Simulation summary

MgFe<sub>6</sub>P<sub>4</sub> [P-6m2, hexagonal] by DFT (r2SCAN) → nearest-neighbour bond length d(Fe–P) 2.23 Å, nearest-neighbour bond length d(Mg–P) 2.67 Å
RuCuAl<sub>4</sub> [C2/m, monoclinic], +1.5% [100] uniaxial strain by DFT (r2SCAN) → first-shell Cu bond distance (max.) 3.153 Å, mean lateral strain ε<sub>lat</sub> -0.512 %
Sr<sub>5</sub>Zn<sub>6</sub> [C2/m, monoclinic], Mg<sub>Zn</sub> center (site 3 of 3), 1 out of 18 by DFT (r2SCAN) → energy of substitution 0.59 eV
melt-quenched amorphous 54ZrO<sub>2</sub>-46BaO (mol%) by r2SCAN with HSE06's shift (remark: a learned potential made the glass) → calculated Tauc gap 5.168 eV, refractive index at 633 nm 1.982
nickel chromite (NiCr<sub>2</sub>O<sub>4</sub>) [Ima2, orthorhombic], 300 K by r2SCAN+U → median heat-carrier MFP 42 nm, median speed of heat-carrying phonons 3.7 km/s, median phonon scattering time for heat-carrying modes 10 ps
BaCe<sub>2</sub>O<sub>4</sub> [Pnma, orthorhombic] by DFT (r2SCAN) → compression modulus 95 GPa
Ba<sub>2</sub>CuZnMn<sub>2</sub>F<sub>14</sub> [C2/c, monoclinic] by r2SCAN+U → hydrostatic pressure coefficient of the energy gap -26.1 meV/GPa, calculated change in band gap per unit volumetric strain 1.61 eV, calculated dE_g^dir/d ln V 1.61 eV, logarithmic volume derivative of the magnetic moment 0.04, inverse volume compressibility 61.6 GPa
Ba2LaNbO6 [C2/m], +2% uniaxial strain along [010], other dimensions held by DFT (r2SCAN) → static dielectric constant κ 64.2; vs observed: unstrained Ba2LaNbO6 (C2/m): static permittivity = 45 (Hakki-Coleman resonator)
Rh<sub>5</sub>Ir<sub>4</sub> [I4/mmm, tetragonal] by DFT (r2SCAN) → Im ε<sub>inter</sub> at ħω = 0.5 eV 173, Im ε<sub>inter</sub> at ħω = 0.75 eV 83, Im ε<sub>inter</sub> at ħω = 1 eV 59, Im ε<sub>inter</sub> at ħω = 1.25 eV 48, Im ε<sub>inter</sub> at ħω = 1.5 eV 47, Im ε<sub>inter</sub> at ħω = 2 eV 37
Ti2CrIr2AuAl2 [P-4m2] by DFT (r2SCAN) → Ti 3d partial density of states at the Fermi level per eV per Ti atom 0.51, Cr 3d partial density of states at the Fermi level per eV per Cr atom 1.23, Ir 5d partial density of states at the Fermi level per eV per Ir atom 0.35, Au 5d partial density of states at the Fermi level per eV per Au atom 0.13, Al 3p partial density of states at the Fermi level per eV per Al atom 0.15
ScY<sub>2</sub>N<sub>3</sub> [Immm, orthorhombic] by LAK → volume per atom 14.0 Å3/atom
La<sub>2</sub>AgPtGa<sub>4</sub>Al<sub>8</sub> [I4/mmm, tetragonal] by PET-OMat-S (machine-learned potential) → c<sub>44</sub> 45.91 GPa, Poisson's ratio from the Hill-averaged bulk and shear moduli 0.319, longitudinal wave velocity of the polycrystalline aggregate 4.700 km/s, S-wave velocity of the polycrystalline material 2.422 km/s, Debye temperature from elastic constants 299.4 K
monoclinic zirconia, Na<sub>Zr</sub> center, at the defect's most favorable μ limit by r2SCAN with HSE06 band edges → formation energy at the VBM for charge state -1 5.92 eV, formation energy at the VBM for charge state -3 8.93 eV
B4 magnesium selenide by AMSET without the carriers' screening of phonons (r2SCAN's bands fitted to HSE06's, with spin-orbit coupling) → AMSET-calculated electron mobility μ<sub>e</sub> at 900 K 35 cm²/Vs, (S²σ)_max (n-type, T = 900 K, AMSET) 3.7 μW/(cm K²), thermoelectric power from AMSET for 10¹⁹ electrons/cm³ at 900 K -244 μV/K, peak n-type ZT at 900 K with an assumed lattice thermal conductivity 0.26, AMSET-calculated n-type mobility at 900 K along the axis with the second-highest mobility 35 cm²/Vs, polar optical phonon scattering rate of electrons in the pure crystal at 900 K 207.5 per ps
BeZn<sub>3</sub>S<sub>2</sub>Se<sub>2</sub> [R3m, rhombohedral] by SevenNet-0 (machine-learned potential) → volume per atom 20.4 Å3/atom
ScHf<sub>3</sub> [Pm-3m, cubic] by DFT (r2SCAN) → volume per atom 22.7 Å3/atom
zirconium monobromide (ZrBr) [R-3m, rhombohedral] by r2SCAN+rVV10 → total solar absorptance of an opaque surface 65 %, light transmittance τ<sub>v</sub> of a 10 nm layer 43 %, bandwidth of hyperbolic dispersion 0.00 eV, interband ε<sub>2</sub> averaged over 800–2500 nm 6.3
La5RuTe4 [I4/m] by r2SCAN+rVV10 → electronic DOS at the Fermi energy 0.86 per eV per atom
strontium digermanide (SrGe<sub>2</sub>) [P-3m1, trigonal] by OFR2 → ΔH<sub>f</sub> -0.54 eV per atom
cubic Rh (100) on a rhombohedral KLaO<sub>2</sub> (10-14) substrate by r2SCAN+rVV10 → minimum interfacial distance 2.09 Å, interface dipole potential step ΔV 3.15 eV
C<sub>10</sub>H<sub>8</sub>O<sub>2</sub> [P2<sub>1</sub>, monoclinic] by r2SCAN+rVV10 → modulus of rigidity (G) 6.5 GPa, E 16.6 GPa, Poisson's ratio 0.29, ρ 1.48 g/cc, inverse volume compressibility 12.7 GPa, elastic anisotropy (universal index) 3.4
La<sub>3</sub>Fe<sub>4</sub>Sn<sub>13</sub> [Pm-3n, cubic], double counting: fixed, bands: pbesol, kelvin: 600 by PBEsol+DMFT at 600 K with a fixed double counting → DMFT magnetic-ion character of the band-edge states (lesser of the two edge values, 0 if there is no gap or a broad band defines it) 0.00 %
orthorhombic scandium tungstate, conduction-band electrons by r2SCAN with spin–orbit coupling → highest power factor normalised by the relaxation time at 300 K 9.1 ×10¹⁰ W/(m K² s), highest power factor normalised by the relaxation time at 600 K 14 ×10¹⁰ W/(m K² s), highest power factor normalised by the relaxation time at 900 K 14 ×10¹⁰ W/(m K² s)
CdAlSbTe [R3m, rhombohedral] by r2SCAN and r2SCAN+rVV10 (remark: signs depend on the cell's orientation) → r<sub>33</sub>^el -4.09 pm/V, r<sub>22</sub>^el 2.66 pm/V, r<sub>51</sub>^el 1.99 pm/V, r<sub>13</sub>^el 2.07 pm/V
MgPt<sub>2</sub> [C2/m, monoclinic] by DFT (r2SCAN) → nearest-neighbour bond length d(Mg–Pt) 2.74 Å, d<sub>NN</sub>(Pt–Pt) 2.75 Å
tetragonal Mo<sub>2</sub>N (001) on a cubic MgO (100) substrate by r2SCAN+rVV10 (remark: this method failed a lab check: work of separation) → work of separation per unit area 2.38 J m-2
V2CuAl3 [P63/mmc] by DFT (r2SCAN) → Cu NQCC (absolute value) 8.41 MHz, Cu NQR frequency ν<sub>NQR</sub> (highest line) 4.21 MHz, electric field gradient (EFG) V<sub>zz</sub> at aluminum nuclei 0.60 ×10²¹ V/m², asymmetry parameter of the electric field gradient at Al 0.40, Al NQCC (absolute value) 2.11 MHz, Al NQR frequency ν<sub>NQR</sub> (highest line) 0.616 MHz
Ti<sub>2</sub>InC MAX phase by DFT (r2SCAN) → Im ε<sub>inter</sub> at ħω = 3 eV 13, Im ε<sub>inter</sub> at ħω = 5 eV 11
Nb on a ZnSe (110) substrate by DFT (r2SCAN) → interface energy -0.0601 J m-2
Co (0001) bonded to LiYF<sub>4</sub> (101) by r2SCAN+rVV10 → equilibrium interfacial distance d<sub>0</sub> 2.18 Å
SrCaCu(PO<sub>4</sub>)<sub>2</sub> [P-1, triclinic] by DFT (r2SCAN) → electron DOS effective mass 21 m_0, N<sub>C</sub> (300 K) 2.4e+21 cm^-3, energy of the next same-spin conduction band above the lowest conduction band 0.02 eV, effective mass of a hole (m*<sub>h</sub>) 43 m_0, hole DOS mass m<sub>dh</sub> 22 m_0, effective valence band density of states (300 K) 2.6e+21 cm^-3
MnPt<sub>2</sub>Zn<sub>8</sub> [Immm, orthorhombic] by PBEsol+DMFT (remark: not the ground state) → largest local d moment surviving at long times in the paramagnet 2.791 μ_B, maximum equal-time d-shell moment 3.063 μ_B